crystal; symmetry; case; functional; remark; result; experiment
GeSiTeS glass (atomic ratio Ge:Si:Te:S = 19:30:14:37); -; -; r2SCAN+rVV10; a learned potential made the glass; "phonon entropy Sph (T = 300 K) 3.66 k_B per atom; zero point energy EZP 44.7 meV/atom"; -
In2SnS (indium tin sulfide); I-42d; -; PET-OMAD-S (machine-learned potential); -; "wavenumber of the lowest-lying optical phonon at the Brillouin zone centre (negative if imaginary) 37.67 1/cm; orientation-averaged linear thermal expansion coefficient αL(300 K) 4.545 10⁻⁶/K; heat-capacity-weighted average of the mode Grüneisen parameters at 300 K 0.445; Cp(300 K) 95.80 J/(mol K); entropy at 298.15 K 171.20 J/(mol K)"; -
Mo2CrRuN4 (molybdenum chromium ruthenium nitride); P3m1; P3m1-ordered, unlike-pair fraction 4%; PBEsol+DMFT; -; electronic specific heat coefficient 20.080 mJ/(mol K²); -
TaB2 (tantalum boride); Pmmn; -; GGA-PBEsol; -; "wavenumber of the lowest-lying optical phonon at the Brillouin zone centre (negative if imaginary) 143.5 1/cm; orientation-averaged linear thermal expansion coefficient αL(300 K) 4.541 10⁻⁶/K; heat-capacity-weighted average of the mode Grüneisen parameters at 300 K 1.234; Cp(300 K) 53.31 J/(mol K); entropy at 298.15 K 49.02 J/(mol K)"; "TaB2 (AlB2 type, P6/mmm): heat capacity = 48.12 J/(mol K); TaB2 (P6/mmm): linear thermal expansion coefficient = 8.2 10⁻⁶/K; TaB2 (hexagonal, P6/mmm): standard entropy = 46 J/(mol K) (298 K)"
Ba7Pt(BO3)6; R-3; -; r²SCAN; -; "constant-volume heat capacity at 50 K 141 J/(mol K); constant-volume heat capacity at 100 K 291 J/(mol K); constant-volume heat capacity at 200 K 458 J/(mol K); constant-volume heat capacity at 298 K 554 J/(mol K); constant-volume heat capacity at 600 K 694 J/(mol K); constant-volume heat capacity at 1000 K 755 J/(mol K)"; -
SrMnAsO6; P312; -; r2SCAN+U; -; "hull distance 107 meV/atom; N(EF) 0.20 per eV per atom; bare electronic specific heat coefficient γ 4.23 mJ/(mol K²); density 4.59 g/cm³"; -
Li2ScPaS4 (lithium scandium protactinium sulfide); P2/m; -; r²SCAN; -; "hull distance 53 meV/atom; crystal binding energy relative to isolated atoms 5.01 eV atom⁻¹; N(EF) 0.38 per eV per atom; bare electronic specific heat coefficient γ 7.04 mJ/(mol K²); density 4.49 g/cm³; spin-orbit-corrected formation energy per atom -1.837 eV atom⁻¹"; -
Ti3Pt2Au intermetallic; P4/mmm; -; r²SCAN; -; "hull distance 34 meV/atom; crystal binding energy relative to isolated atoms 5.60 eV atom⁻¹; N(EF) 0.67 per eV per atom; bare electronic specific heat coefficient γ 9.54 mJ/(mol K²); density 12.76 g/cm³; spin-orbit-corrected formation energy per atom -0.804 eV atom⁻¹"; -
TaW2Mo2 intermetallic; R-3m; (0001) surface plane, 9.1 Å slab; PBEsol+DMFT; -; electronic specific heat coefficient 10.585 mJ/(mol K²); -
AuCu3-type LaPb3; -; -; r²SCAN; -; "hull distance 0.0 meV/atom; crystal binding energy relative to isolated atoms 3.65 eV atom⁻¹; N(EF) 0.74 per eV per atom; bare electronic specific heat coefficient γ 6.96 mJ/(mol K²); density 10.43 g/cm³; spin-orbit-corrected formation energy per atom -0.587 eV atom⁻¹"; formation enthalpy = -229.3 kJ/mol (300 K, direct isoperibol calorimetry)
TaTiSi (tantalum titanium silicide); P-62m; -; PBEsol+DMFT; -; electronic specific heat coefficient 4.386 mJ/(mol K²); -
ZnGeSe2; P3m1; -; r2SCAN+rVV10; -; "S_vib at 50 K 22.0 J/(mol K); S_vib at 100 K 60.8 J/(mol K); S_vib at 200 K 118.4 J/(mol K); S_vib at 298 K 156.0 J/(mol K); S_vib at 600 K 224.0 J/(mol K); S_vib at 1000 K 274.8 J/(mol K)"; -
alpha-cristobalite SiO2; P41212; -; r2SCAN, harmonic; -; "ratio of upper to lower edge energy of the lowest-energy phonon gap with the r2SCAN meta-GGA (taken as 1 if gapless) 1.02; zero-point energy (r2SCAN) 105.2 meV/atom; vibrational contribution to the entropy at 298 K using the r²SCAN functional 43.2 J/(mol K)"; standard entropy = 43.4 J/(mol K) (α-cristobalite, 298 K)
W2CoRh intermetallic; P4/mmm; -; r²SCAN; -; "hull distance 95 meV/atom; crystal binding energy relative to isolated atoms 6.53 eV atom⁻¹; N(EF) 0.45 per eV per atom; bare electronic specific heat coefficient γ 4.28 mJ/(mol K²); density 15.76 g/cm³; spin-orbit-corrected formation energy per atom 0.010 eV atom⁻¹"; -
InTiF4 (indium titanium fluoride); C2/c; -; PET-OMat, harmonic, at constant volume, on a structure that the potential relaxed and DFT didn't; -; harmonic vibrational heat capacity at T = 298 K using a machine-learning force field (MLFF) 133.8 J/(mol K); -
BaCoO2 (barium cobalt oxide); P3121; -; r2SCAN+U; -; "constant-volume heat capacity at 50 K 23.6 J/(mol K); constant-volume heat capacity at 100 K 50.0 J/(mol K); constant-volume heat capacity at 200 K 76.0 J/(mol K); constant-volume heat capacity at 298 K 86.4 J/(mol K); constant-volume heat capacity at 600 K 96.0 J/(mol K); constant-volume heat capacity at 1000 K 98.4 J/(mol K)"; -
CoPt2Al5; I4/mmm; -; PBEsol+DMFT; -; electronic specific heat coefficient 8.192 mJ/(mol K²); -
amorphous Hf61Ta17Zr17Pb5 oxide; -; -; r2SCAN+rVV10; a learned potential made the glass; "phonon entropy Sph (T = 300 K) 2.48 k_B per atom; zero point energy EZP 67.5 meV/atom"; -
Ba12InSi5; Immm; -; r²SCAN; -; "hull distance 60 meV/atom; crystal binding energy relative to isolated atoms 3.17 eV atom⁻¹; N(EF) 0.24 per eV per atom; bare electronic specific heat coefficient γ 10.3 mJ/(mol K²); density 4.23 g/cm³"; -
Mo4GaGeC2; P-6m2; -; r²SCAN; -; "hull distance 72 meV/atom; crystal binding energy relative to isolated atoms 5.65 eV atom⁻¹; N(EF) 0.51 per eV per atom; bare electronic specific heat coefficient γ 9.60 mJ/(mol K²); density 8.60 g/cm³"; -
2H-CuAlO2; -; -; r²SCAN; -; "S_vib at 50 K 3.6 J/(mol K); S_vib at 100 K 14.8 J/(mol K); S_vib at 200 K 40.4 J/(mol K); S_vib at 298 K 64.4 J/(mol K); S_vib at 600 K 121.6 J/(mol K); S_vib at 1000 K 169.2 J/(mol K)"; CuAlO2 (R-3m): standard entropy = 16 cal/(mol K) (298 K)
CsCl-type FeSi; -; at 6 GPa; GGA-PBEsol; -; "orientation-averaged linear thermal expansion coefficient αL(300 K) 7.996 10⁻⁶/K; heat-capacity-weighted average of the mode Grüneisen parameters at 300 K 1.999; Cp(300 K) 42.12 J/(mol K); entropy at 298.15 K 36.96 J/(mol K)"; FeSi (P213) at ambient pressure: linear thermal expansion coefficient = 13 10⁻⁶/K (298 K), heat capacity = 48.5 J/(mol K) (298 K), standard entropy = 46.02 J/(mol K)
Y2O3 (yttrium oxide); R-3c; -; PET-OMAD-S (machine-learned potential); -; "orientation-averaged linear thermal expansion coefficient αL(300 K) 7.701 10⁻⁶/K; heat-capacity-weighted average of the mode Grüneisen parameters at 300 K 1.404; Cp(300 K) 103.05 J/(mol K); entropy at 298.15 K 101.75 J/(mol K)"; "Y2O3 (Ia-3): linear thermal expansion coefficient = 7.2 10⁻⁶/K (293 to 1273 K); Y2O3 (cubic, Ia-3): Grüneisen parameter = 1.164 (polycrystal, 298 K, resonance); Y2O3 (phase not stated): standard entropy = 23.69 cal/(mol K) (298.15 K, includes estimated entropy below lowest measured temperature, cryogenic calorimetry); Y2O3 (α, Ia-3): heat capacity = 102.8 J/(mol K) (298 K)"
V2Mn21C6 (vanadium manganese carbide); P1; -; r²SCAN; -; "hull distance 119 meV/atom; crystal binding energy relative to isolated atoms 4.26 eV atom⁻¹; N(EF) 0.49 per eV per atom; bare electronic specific heat coefficient γ 33.6 mJ/(mol K²); density 7.17 g/cm³"; -
C8H12FeK2N12; R-3; -; r2SCAN+rVV10; -; "constant-volume heat capacity at 50 K 130 J/(mol K); constant-volume heat capacity at 100 K 231 J/(mol K); constant-volume heat capacity at 200 K 368 J/(mol K); constant-volume heat capacity at 298 K 458 J/(mol K); constant-volume heat capacity at 600 K 609 J/(mol K); constant-volume heat capacity at 1000 K 707 J/(mol K)"; -
Zr2VAuN; P4/mmm; -; PBEsol+DMFT; -; electronic specific heat coefficient 12.795 mJ/(mol K²); -
Cu3SeS; Ama2; -; r²SCAN; -; "hull distance 86 meV/atom; crystal binding energy relative to isolated atoms 3.58 eV atom⁻¹; N(EF) 0.50 per eV per atom; bare electronic specific heat coefficient γ 5.95 mJ/(mol K²); density 4.88 g/cm³"; -
CaAgIn4; Cmcm; -; PET-MAD, by thermodynamic integration; -; "melting point predicted by a universal machine-learning interatomic potential 591 K; ΔH_fus (uMLIP) 49.8 kJ/mol; ΔV_fus/V from a universal MLIP 3.1 %"; -
Y3ZrAl8 intermetallic; P3m1; -; r²SCAN; -; "hull distance 30 meV/atom; crystal binding energy relative to isolated atoms 4.46 eV atom⁻¹; N(EF) 0.46 per eV per atom; bare electronic specific heat coefficient γ 13.1 mJ/(mol K²); density 4.07 g/cm³"; -
AuGa2 with 2 of 7 Au atoms replaced by Cu; -; -; r²SCAN; -; "volumetric change from elements to compound -0.338 %; heat of formation -0.187 eV/atom; energy with respect to the most stable combination of other phases -0.0035 eV/atom"; -
PdGaF6 (palladium gallium fluoride); P-1; -; r²SCAN; -; "S_vib at 50 K 11.2 J/(mol K); S_vib at 100 K 44.8 J/(mol K); S_vib at 200 K 119.2 J/(mol K); S_vib at 298 K 180.0 J/(mol K); S_vib at 600 K 304.8 J/(mol K); S_vib at 1000 K 404.0 J/(mol K)"; -
Ag6MgF12 (silver magnesium fluoride); R-3; -; r²SCAN; -; "S_vib at 50 K 76 J/(mol K); S_vib at 100 K 213 J/(mol K); S_vib at 200 K 445 J/(mol K); S_vib at 298 K 610 J/(mol K); S_vib at 600 K 925 J/(mol K); S_vib at 1000 K 1163 J/(mol K)"; -